First-principles data

Ta$_3$H$_2$S$_6$ (space group Cmcm); optB86b-vdW; computed bandgap: 0.00 eV
Ag$_2$IBr (space group P3m1); hybrid DFT (HSE06); computed minimum direct band gap: 2.25 eV
Cs2Li2Hg3S5 (space group Cm); hybrid DFT (HSE06); computed bandgap: 1.84 eV
BaLa2O4 (space group Pnma); DFT (r2SCAN); crystallographic density D$_x$: 6.34 g/cm3; decomposition energy ΔE$_d$ (compound minus competing phases): -13 meV per atom; cohesive energy: 6.47 eV atom⁻¹
alpha-MgH$_2$ (space group P4$_2$/mnm); DFT (LDA); atomic volume: 9.6 Å^3/atom [measured: volume 10.27 Å³/atom (diffraction)]
CrNi3Si4 (space group R3); DFT-PBE; magnetic moment per atom: 0.00 μB/atom
SrAl$_2$GeO$_6$ (space group P-1); DFT-PBEsol; atomic volume: 11.5 Å^3/atom
In$_3$N$_2$As (space group Imm2); DFT-PBE; D(E) averaged from about 0.2 eV below to about 0.2 eV above E$_F$: 0.096 states/eV per atom
K$_3$TmO$_3$ (space group C2/m); DFT (r2SCAN); crystallographic density D$_x$: 3.79 g/cm3; decomposition energy ΔE$_d$ (compound minus competing phases): 98 meV per atom
ScBeB$_4$ (space group Cmmm); DFT-PBE; heat of formation: -0.50 eV atom⁻¹
Cu$_3$O$_4$ (space group C2/m); DFT (r2SCAN); crystallographic density D$_x$: 5.83 g/cm3; cohesive energy: 3.91 eV atom⁻¹; N(E$_F$): 0.243 per eV per atom
CsIr$_2$PS (space group I4mm); DFT-PBE; heat of formation: -0.43 eV atom⁻¹
MoWC (space group Pmn21); DFT-PBEsol; D(E) averaged from about 0.2 eV below to about 0.2 eV above E$_F$: 0.529 states/eV per atom; Voigt–Reuss–Hill shear modulus: 174.3 GPa; modulus of elasticity (Hill average): 445.6 GPa; ħω_p (directional average): 5.986 eV; mean ρ$_0$ × λ over crystal directions: 8.175 10⁻¹⁶ Ω m²; ν (Hill average): 0.278
LuH3O3 (space group P63); DFT-PBEsol; ε(0): 19.8
VBO$_4$ (space group I-4); DFT (r2SCAN); magnetic moment per atom: 0.00 μB/atom
BiIn$_2$SbTe$_6$ (space group Cm), ultrathin sheet, 1 ML; PET-OMat-S+D3(BJ) (machine-learned potential); cleavage energy E$_{cl}$: 0.44 J/m²